| crystal | space group | case | theory | remark | result | experiment |
|---|---|---|---|---|---|---|
| (010) monoclinic GaMnLa2O6 surface | P21/c | top layer 2 O, then La, from the bulk band edges | DFT-HSE06 | - | surface ionization potential (IP) 5.5 eV | - |
| AgIn3P2Se2 | P-4m2 | - | r²SCAN+rVV10 and r²SCAN | - | Froehlich coupling parameter of the electron polaron 0.142; polaronic binding energy of a conduction electron 4.4 meV; conduction-band polaron mass 0.065 mₑ; Fröhlich α (holes) 0.405; polaron binding energy E_p (holes) 12 meV; hole-polaron mass m_pol 0.59 mₑ | - |
| tetragonal Ir3FeCe2Si4 | P-4m2 | - | DFT-r2SCAN | - | Ce 5d orbital occupancy per atom 2.4; centroid of the occupied Ce 5d PDOS (E_F = 0) -3.09 eV; Ce 4f orbital occupancy per atom 1.1; centroid of the occupied Ce 4f PDOS (E_F = 0) -0.57 eV; Fe 3d orbital occupancy per atom 7.0; centroid of the occupied Fe 3d PDOS (E_F = 0) -1.70 eV | - |
| cubic AlAgPdTi | F-43m | - | DFT-r2SCAN | - | reflectivity for light of wavelength 450 nm 43 %; reflectivity for light of wavelength 550 nm 41 %; reflectivity for light of wavelength 633 nm 46 %; reflectivity for light of wavelength 650 nm 48 % | - |
| monoclinic Cu2Y6C | P21/c | - | DFT-r2SCAN | - | plasma frequency ω_p 1.49 eV; rms electron group velocity at E_F 1.43 ×10⁵ m/s; λ × ρ_0 34.4 ×10⁻¹⁶ Ω m²; minimum plasma frequency 1.25 eV; ħω_p (max) 1.80 eV; ρλ product along the best axis 24.2 ×10⁻¹⁶ Ω m² | - |
| rutile tin dioxide | P42/mnm | -2% biaxial strain in the (110) plane | DFT-r2SCAN | - | lowest zone-center optical phonon frequency (negative if imaginary) 83.23 1/cm; average lattice thermal conductivity at room temperature 47.35 W m⁻¹ K⁻¹; lattice thermal conductivity perpendicular to the c axis at room temperature 40.11 W m⁻¹ K⁻¹; lattice thermal conductivity κ_L along c at room temperature 61.84 W m⁻¹ K⁻¹; direction-averaged lattice contribution to the thermal conductivity at room temperature with every element isotopically pure 50.19 W m⁻¹ K⁻¹ | unstrained SnO2 (P42/mnm): thermal conductivity = 30.3 W/(m K) (ceramic, 311 K, 98% SnO2, bulk density 6.62 g/cm3), thermal conductivity = 98 W/(m K) (along c, 300 K); unstrained SnO2 (rutile, P42/mnm): thermal conductivity = 55 W/(m K) (in the basal plane) |
| (110) α-zinc diphosphide surface | P43212 | - | DFT-r2SCAN | - | γ_surf 0.8 J/m^2 | - |
| orthorhombic Na2GeSiS4 | Pmn21 | - | DFT-r2SCAN | - | m_h* (∥ a) 0.24 mₑ; m_h* (∥ b) 3.6 mₑ; m_h* (∥ c) 11 mₑ | - |
| β-NaFeO2-type lithium indium diselenide | - | at 300 K | r²SCAN+rVV10 | - | heat-carrier mean free path (median) 94 nm; median v_g (heat carriers) 1.5 km/s; median relaxation time of heat-carrying phonons 55 ps | - |
| orthorhombic MoP2(111) deposited on orthorhombic ScAlN2(010) [wurtzite (10-10)] | - | - | r²SCAN+rVV10 | - | shortest nearest-neighbor distance across the interface 1.80 Å; interfacial dipole 3.24 eV | - |
| m-hafnium oxide | - | (N_i–N_i) defect complex | DFT-r2SCAN | N_i–N_i(+6) may not be converged; N_i can rearrange into a lower defect | complex binding energy (positive = bound) for N_i (q = +3) + N_i (q = +3) ⇌ (N_i-N_i) (q = +6) -1.19 eV | - |
| Ba2InF7 | C2/c | - | DFT-r2SCAN | - | ρ 5.26 g cm⁻³; energy relative to competing phases 54 meV/atom; cohesive energy per atom 4.90 eV per atom | - |
| cubic calcium fluoride | - | (Vac_F–Vac_F) defect complex | PBE0 | - | complex binding energy (positive = bound) for Vac_F (q = +1) + Vac_F (q = +1) ⇌ (Vac_F-Vac_F) (q = +2) -0.88 eV; complex binding energy (positive = bound) for Vac_F (q = 0) + Vac_F (q = +1) ⇌ (Vac_F-Vac_F) (q = +1) 0.25 eV; complex binding energy (positive = bound) for Vac_F (q = 0) + Vac_F (q = 0) ⇌ (Vac_F-Vac_F) (q = 0) 0.41 eV; complex binding energy (positive = bound) for Vac_F (q = -1) + Vac_F (q = 0) ⇌ (Vac_F-Vac_F) (q = -1) 0.44 eV | - |
| rhombohedral tantalum diselenide | R-3m | +3% biaxial strain in the (0001) plane, other dimensions held | rVV10 | without LO-TO splitting | highest-frequency Γ mode without LO–TO splitting 236 1/cm | - |
| orthorhombic ScMgAg2F7 | Imm2 | - | DFT-r2SCAN | - | magnetic moment 0.0 μ_B/atom | - |
| monoclinic Ti4ScN6 | C2/m | - | DFT-r2SCAN | - | ΔH_f -1.8 eV per atom | - |
| cubic FeAgCs2Br6 | Fm-3m | - | r²SCAN+U+rVV10 | - | convex hull distance ΔE_hull 7 meV/atom; ρ 4.90 g cm⁻³ | - |
| monoclinic Pt2Ca2Sr3 | C2/m | - | DFT-r2SCAN | - | N_4d(E_F) of Sr in states/(eV·Sr atom) 0.35; N_3d(E_F) of Ca in states/(eV·Ca atom) 0.18; N_5d(E_F) of Pt in states/(eV·Pt atom) 0.053 | - |
| orthorhombic NiY2Ge6 | Cmmm | - | DFT-r2SCAN | - | reflectivity for light of wavelength 450 nm 51 %; reflectivity for light of wavelength 550 nm 57 %; reflectivity for light of wavelength 633 nm 59 %; reflectivity for light of wavelength 650 nm 59 % | - |
| hexagonal AlMn3Ti2 | P63/mmc | - | DFT-r2SCAN | - | imaginary part of the interband dielectric function at 3 eV 17; imaginary part of the interband dielectric function at 5 eV 7.3 | - |
| tetragonal BiIn3Au4Ba2 | P-4m2 | - | DFT-r2SCAN | - | imaginary part of the interband dielectric function at 3 eV 6.5; imaginary part of the interband dielectric function at 5 eV 6.0 | - |
| orthorhombic HfY2O5 | Cmcm | - | DFT-r2SCAN | - | ρ 5.84 g cm⁻³; energy relative to competing phases 50 meV/atom; cohesive energy per atom 7.43 eV per atom | - |
| tetragonal AuPtTi2 | P4/mmm | - | DFT-r2SCAN | - | density of states at the Fermi level 0.72 per eV per atom | - |
| TiSi2(111) (Fddd) deposited on cubic BaO(100) | - | - | r²SCAN+rVV10 | - | shortest nearest-neighbor distance across the interface 1.72 Å; interfacial dipole 3.29 eV | - |
| rhombohedral InKS2 | R-3m | - | DFT-r2SCAN | - | lowest zone-center optical phonon frequency (negative if imaginary) 98.92 1/cm; average lattice thermal conductivity at room temperature 2.798 W m⁻¹ K⁻¹; lattice thermal conductivity perpendicular to the c axis at room temperature 3.080 W m⁻¹ K⁻¹; lattice thermal conductivity κ_L along c at room temperature 2.234 W m⁻¹ K⁻¹; direction-averaged lattice contribution to the thermal conductivity at room temperature with every element isotopically pure 2.806 W m⁻¹ K⁻¹ | - |
| monoclinic Ge2SiO6 | C2/c | - | DFT-r2SCAN | - | highest infrared-active longitudinal optical mode frequency 1094 1/cm | - |
| rhombohedral Li6SrF8 | R-3 | - | r²SCAN+D3(BJ) | - | electron effective mass 0.69 mₑ | - |
| Ba2GeAl | R3m | - | vdW-DF3-opt2 | - | ΔH_f -0.4 eV per atom | - |
| monoclinic Au4Sb2Te3 | C2/m | - | r²SCAN+rVV10 | - | imaginary part of the interband dielectric function at 3 eV 8.1; imaginary part of the interband dielectric function at 5 eV 3.7 | - |
| orthorhombic Ag6CaSr | Pmm2 | - | DFT-HSE06 | - | density of states N(E) averaged over approximately E_F ± 0.4 eV 0.313 states/eV per atom | - |
| triclinic C14H26N4 | P-1 | - | r²SCAN+rVV10 | - | convex hull distance ΔE_hull 160 meV/atom; cohesive energy per atom 4.34 eV per atom; ρ 1.23 g cm⁻³ | - |
| Rb2S | Pnma | - | rev-vdW-DF2 | - | magnetic moment 0.0 μ_B/atom | - |